Formula	Symmetry	System	Functional	Remark	Result	measured
trigonal ZrLi2N2	P-3m1, No. 164	(0001) in-plane biaxial strain of -1.6%	DFT-PBEsol	-	elastic constant C13 62.88 GPa; elastic constant C33 203.2 GPa; elastic constant C44 111.2 GPa; energy relative to the unstrained cell 6.697 meV/atom; mean in-plane stress, positive in tension -6.819 GPa; Poisson's ratio (Hill average) 0.175	-
tetragonal SnIn	P4/mmm, No. 123	-	DFT (r2SCAN)	doubtful: the cell and its end members may not have kept one structure	energy of mixing from In and Sn in the I4/mmm structure 4.292 meV/atom	-
tetragonal B2NP	P-4m2, No. 115	(001) in-plane biaxial strain of -1%	GFN1-xTB (tight binding)	-	hole mass (harmonic mean over directions) 0.434 m_e; energy relative to the unstrained cell 2.802 meV/atom; mean in-plane stress, positive in tension -5.208 GPa	-
cubic Al	Fm-3m, No. 225	under 6 GPa pressure	DFT (r2SCAN)	-	density of states within about 0.2 eV of the Fermi level 0.335 states/eV per atom; mean Fermi velocity 15.41 10⁵ m/s; Drude plasma energy (mean over directions) 12.39 eV; resistivity times mean free path, ρλ (mean over directions) 5.408 10⁻¹⁶ Ω m²	Al (Fm-3m) at ambient pressure: plasma energy = 14.76 eV (Drude fit to measurements, epsilon infinity taken as 1), product of resistivity and mean free path = 7.6 10⁻¹⁶ Ω m² (single crystal, by Fuchs' model, residual resistivity against thickness)
cubic Cd2AuPd	Fm-3m, No. 225	-	DFT-PBEsol	-	energy of formation -0.30 eV per atom	-
trigonal PtRb2H3Br3	P31m, No. 157	-	DFT (r2SCAN)	-	net moment 0.00 μB per atom	-
trigonal BiAgP2S6	P312, No. 149	-	HSE06 with spin-orbit coupling	-	spin splitting at the conduction edge in HSE06 539 meV; band gap with spin-orbit coupling in HSE06 2.06 eV; spin splitting at the valence edge in HSE06 13 meV; excess of the least direct gap over the band gap with spin-orbit coupling in HSE06 0.11 eV; valley splitting of the valence edge in HSE06 13 meV	BiAgP2S6 (P-1): band gap = 1.7 eV (powder, 295 K, diffuse reflectance)
Ru2Pt	P-3m1	-	PW91	-	calculated band gap 0.00 eV	-